First-principles data

ZrSe2 [P-3m1] (temperature: 300) was studied in r²SCAN+rVV10, where its lattice thermal conductivity κL in the c direction at 300 K from the phonon BTE with the r2SCAN functional equals 2.23 W/(m K).
Sc₂MoO₆ [P321] (temperature: 300) was studied in r²SCAN, where its lattice thermal conductivity κL in the c direction at 300 K from the phonon BTE with the r2SCAN functional equals 3.36 W/(m K).
tetragonal scheelite BiVO₄ (temperature: 300) was studied in r²SCAN, where its lattice thermal conductivity κL in the c direction at 300 K from the phonon BTE with the r2SCAN functional equals 1.31 W/(m K). In experiments on BiVO4 (C2/c), the thermal conductivity is 1.74 W/(m K) (polycrystal, 96% dense, 295 K, laser flash diffusivity with DSC heat capacity).
Within r²SCAN, ZnGeAsP [Cc] (temperature: 300) is found to have a lattice thermal conductivity κL in the c direction at 300 K from the phonon BTE with the r2SCAN functional of 21.32 W/(m K).
Within r²SCAN, K4MgP14 [P1] (temperature: 300) is found to have a lattice thermal conductivity κL in the c direction at 300 K from the phonon BTE with the r2SCAN functional of 0.28 W/(m K).